Crystal	Symmetry	System	Functional	Remark	Result	expt.
non-crystalline Ge31Te37Se32	-	-	r²SCAN+rVV10	a learned potential made the glass	density 4.905 g/cm³; Young's modulus 18.877 GPa; mean coordination 2.630; mean bond length 2.527 Å; formation energy -0.066 eV/atom	-
double perovskite Ca2ScTaO6	-	-	DFT-r2SCAN	-	rms displacement at 298 K (Ca, a) 0.082 Å; rms displacement at 298 K (Ca, b) 0.079 Å; rms displacement at 298 K (Ca, c) 0.086 Å; rms displacement at 298 K (Sc, a) 0.063 Å; rms displacement at 298 K (Sc, b) 0.061 Å; rms displacement at 298 K (Sc, c) 0.064 Å	-
BaWS4	I41/a	-	DD-r²SCANH with spin-orbit coupling	-	calculated band gap 2.77 eV	-
Rb3K2CuSb2	R-3m	-	r²SCAN+rVV10	-	electrons per atom (filled shells, Sb 5s) 1.7; band centre from the valence band top (filled shells, Sb 5s) -7.96 eV; electrons per atom (filled shells, Sb 5p) 4.7; band centre from the valence band top (filled shells, Sb 5p) -0.94 eV	-
FeIr3	P4/mmm	-	DFT-PBEsol	-	volume 13.4 Å³ per atom	-
ZrNiCuAl	F-43m	-	r²SCAN-L	-	volume 14.6 Å³ per atom	-
Na3LaMn3O3(AsO4)3	P63/m	-	r²SCAN+U	-	electron density of states mass 4.2 m_e; effective density of conduction states at 300 K 2.2e+20 per cm³; distance to the next conduction band of its spin 0.00 eV; distance to the conduction bottom of the other spin 1.41 eV; hole mass 5.0 m_e; hole density of states mass 4.2 m_e	-
matlockite-type calcium hydride chloride	-	-	r²SCAN+rVV10	-	volume 16.4 Å³ per atom	volume = 16.96 Å³/atom (diffraction)
C36H34O2	P-1	-	r²SCAN+rVV10	-	gap slope with pressure -77.8 meV/GPa; calculated gap slope with log volume 0.99 eV; calculated least direct gap slope with log volume 0.46 eV; hydrostatic bulk modulus 12.7 GPa	-
Y2MnGa10	I4/mmm	-	DFT-r2SCAN	-	volume 18.6 Å³ per atom	-
Mg2CdTe3	Cc	V_Te× defect	DFT-r2SCAN	-	change of the net moment by a vacancy 0.00 μB	-
C4H12CuN2O6	C2/c	-	HSEsol	-	largest spin moment on one atom 0.738 μB	-
YSc2HfRh4	R-3m	-	DFT-r2SCAN	-	bulk modulus 145 GPa	-
MgTe	R-3m	-	HSE06+D3(BJ)	-	lowest optical phonon at the zone centre (negative if imaginary) 64.74 cm⁻¹	-
TiRh2Sn	I4/mmm	-	DFT-HSE06	-	calculated band gap 0.00 eV	-
Cs2Sn(IO3)6	R-3	-	DFT-r2SCAN	-	field gradient Vzz (Cs) 3.93 ×10²¹ V/m²; field gradient's asymmetry (Cs) 0.00; quadrupole coupling size (Cs) 0.326 MHz; highest NQR line (Cs) 0.070 MHz; field gradient Vzz (Sn) -0.92 ×10²¹ V/m²; field gradient's asymmetry (Sn) 0.00	-
Mg2Pt2In	P4/mbm	-	DFT-r2SCAN	-	mean Bader charge (Mg) 1.61 e; mean Bader charge (Pt) -1.79 e; mean Bader charge (In) 0.36 e	-
Si(PO4)(OH)	C2/c	holes	HSE06 with spin–orbit coupling	-	Seebeck coefficient at 600 K (doping 1e+18 per cm³) 753 μV/K; Seebeck coefficient at 600 K (doping 1e+19 per cm³) 555 μV/K; Seebeck coefficient at 600 K (doping 1e+20 per cm³) 358 μV/K; Seebeck coefficient at 600 K (doping 1e+21 per cm³) 172 μV/K	-
Y2Pt3AuSi4	P-4m2	-	DFT-r2SCAN	-	interband ε2 (3 eV) 12; interband ε2 (5 eV) 8.1	-
Ca4Sb2N	I4/mmm	-	r²SCAN+rVV10	-	interband ε2 (0.5 eV) 20; interband ε2 (0.75 eV) 9.6; interband ε2 (1 eV) 13; interband ε2 (1.25 eV) 3.7; interband ε2 (1.5 eV) 2.1; interband ε2 (2 eV) 0.14	-
AgRhPdZn	F-43m	-	DFT (LDA)	-	elastic constant C44 92.49 GPa; Poisson's ratio (Hill average) 0.419	-
Hf2TeS6	C2/m	F on S's site, site 4i at 0.49 0 0.74	DFT-HSE06	-	transition level above valence band (+1/-1) 1.27 eV; transition level below conduction band (+1/-1) 0.49 eV	-
Ba2CoPtN	P4/mmm	-	DFT-r2SCAN	-	colour CIELAB (L*) 72; colour CIELAB (a*) 0.00; colour CIELAB (b*) 2; colour CIELAB (C*) 2	-
PdVF6	P-1	at 600 K	r²SCAN+U	-	frequency below which heat is carried (50%) 47 cm-1; frequency below which heat is carried (90%) 143 cm-1	-